{"formula": "tetragonal Ba2YCu3O6", "sg": "P4/mmm, no. 123", "xc": "DFT (r2SCAN)", "pressure derivative of the band gap [meV/GPa]": 53.0, "calculated volume deformation potential of the band gap aV [eV]": -5.08, "calculated slope of the minimum direct gap vs. ln(V/V0) [eV]": -6.39, "normalized volume derivative of the magnetic moment, (V/M)(dM/dV)": -0.05, "bulk modulus under hydrostatic loading [GPa]": 95.8, "experiment": "bulk modulus = 125 GPa (tetragonal, high-pressure X-ray diffraction)"}
{"formula": "trigonal Li8AlN", "sg": "P3m1, no. 156", "xc": "DFT (r2SCAN)", "heat of formation [eV atom⁻¹]": -0.28}
{"formula": "orthorhombic Li2MgBr4", "sg": "Cmmm, no. 65", "case": "Mg on the Li site", "xc": "r²SCAN with HSE06 band edges", "remark": "further charges may be stable", "unpaired electron count at charge +1": 0.00, "unpaired electron count at charge 0": 1}
{"formula": "amorphous strontium-titanium-oxygen (20 at.% Sr, 20 at.% Ti and 60 at.% O)", "case": "C-for-O substitution, mean over sites", "xc": "hybrid DFT (HSE06)", "remark": "this method failed its lab check; a learned potential made the glass", "E(+/2−) - E_VBM [eV]": 3.42, "E_CBM - E(+/2−) [eV]": 1.39}
{"formula": "trigonal CsAgTcCl6", "sg": "P-31c, no. 163", "xc": "hybrid DFT (HSE06)", "calculated lowest direct bandgap [eV]": 2.62}
{"formula": "rhombohedral BaLa2Pt", "sg": "R-3m, no. 166", "case": "(11-20) face, 8.4 Å film", "xc": "r²SCAN+SOC", "calculated E_gap [eV]": 0.00}
{"formula": "SrMg2Bi2(10-11) (P-3m1) on top of CuGaTe2(103) (I-42d)", "xc": "r²SCAN+rVV10 with HSE06 band edges", "ΔEc (SrMg2Bi2 relative to CuGaTe2) [eV]": -0.39}
{"formula": "TiPdZnIn", "sg": "F-43m", "xc": "DFT (r2SCAN)", "average volume per atom [Å3/atom]": 16.4}
{"formula": "cubic Ba6Bi2ON", "sg": "Fm-3m, no. 225", "xc": "r²SCAN+rVV10", "average volume per atom [Å3/atom]": 32.6}
{"formula": "cubic Cr3GaC", "sg": "Pm-3m, no. 221", "case": "j: 0.55, double counting: fixed, bands: pbesol, kelvin: 600", "xc": "PBEsol+DMFT at 600 K with J = 0.55 eV and a fixed double counting", "DMFT magnetic-ion character of the band-edge states (lesser of the two edge values, 0 if there is no gap or a broad band defines it) [%]": 0.00}
{"formula": "Zn2Ge2AsP3", "sg": "C2", "case": "at 600 K", "xc": "DFT (r2SCAN)", "median phonon MFP for thermal transport [nm]": 160, "v_median of heat-carrying phonons [km/s]": 3.1, "κ-weighted median phonon relaxation time [ps]": 44}
{"formula": "monoclinic Zr2Ti2Co", "sg": "C2/m, no. 12", "xc": "DFT (r2SCAN)", "average volume per atom [Å3/atom]": 18.3}
{"formula": "hexagonal La2O3", "sg": "P-3m1, no. 164", "case": "Sr-for-La substitution next to a F-for-O substitution", "xc": "DFT (r2SCAN)", "pair binding energy for F_O (q = +1) + Sr_La (q = -1) ⇌ (F_O–Sr_La) (q = 0) (positive = bound) [eV]": 0.22}
{"formula": "monoclinic Na2Ga2Se3Te", "sg": "C2, no. 5", "xc": "hybrid DFT (HSE06)", "softest optical mode frequency at q = 0 (negative if unstable) [cm-1]": 49.99}
{"formula": "rhombohedral KOsF6", "sg": "R-3, no. 148", "xc": "DFT-PBEsol", "average volume per atom [Å3/atom]": 15.0, "experiment": "volume = 15.14 Å³/atom (diffraction)"}
{"formula": "cubic Co4SnS8", "sg": "F-43m, no. 216", "case": "(100) face, terminated by 2 S over 2 Co", "xc": "DFT (r2SCAN)", "outward displacement of the outermost S atoms relative to the slab centre [Å]": 0.01}
{"formula": "hexagonal Sr3N", "sg": "P6_3/mcm, no. 193", "xc": "r²SCAN+rVV10", "elastic shear modulus [GPa]": 10.0, "Young's modulus [GPa]": 25.7, "lateral contraction ratio ν": 0.29, "theoretical density [g cm⁻³]": 3.11, "bulk modulus under hydrostatic loading [GPa]": 19.1, "A^U": 4.1}
{"formula": "tetragonal In2GaP3", "sg": "I-4m2, no. 119", "xc": "DFT (r2SCAN)", "remark": "without LO-TO splitting", "highest phonon wavenumber at q = 0 (without LO–TO splitting) [cm-1]": 348}
{"formula": "orthorhombic Ag3VO4", "sg": "Pmn2_1, no. 31", "xc": "DFT (r2SCAN)", "electron effective mass mn* (density of states) [m0]": 1.1, "effective density of states at the conduction band edge at 300 K [cm^-3]": 2.9e+19, "splitting between the lowest and second-lowest conduction bands [eV]": 1.46, "hole effective mass [m0]": 1.9, "m*_DOS,h [m0]": 3.4, "effective density of states in the valence band at 300 K [cm^-3]": 1.6e+20}
{"formula": "ScRu2Si2", "sg": "Pbcm", "xc": "DFT (r2SCAN)", "bulk resistivity times mean free path along the axis where the product is largest [×10⁻¹⁶ Ω m²]": 243}
{"formula": "Si(110) (Fd-3m) on top of ZnSb(100) (Pbca)", "xc": "r²SCAN+rVV10", "work of separation per unit area [J/m^2]": 1.56, "minimum distance across the interface d_min [Å]": 2.34, "interfacial dipole [eV]": 0.535}
{"formula": "tetragonal TiNb2Fe2Pd", "sg": "I4mm, no. 107", "xc": "GAM", "density of states within about 0.4 eV of the Fermi energy [states/eV per atom]": 1.036}
{"formula": "orthorhombic RhPd2PtGe2", "sg": "Pmc2_1, no. 26", "xc": "DFT (r2SCAN)", "average volume per atom [Å3/atom]": 14.9}
{"formula": "triclinic Eu4NiTi3O12", "sg": "P-1, no. 2", "xc": "hybrid DFT (HSE06)", "calculated lowest direct bandgap [eV]": 0.22}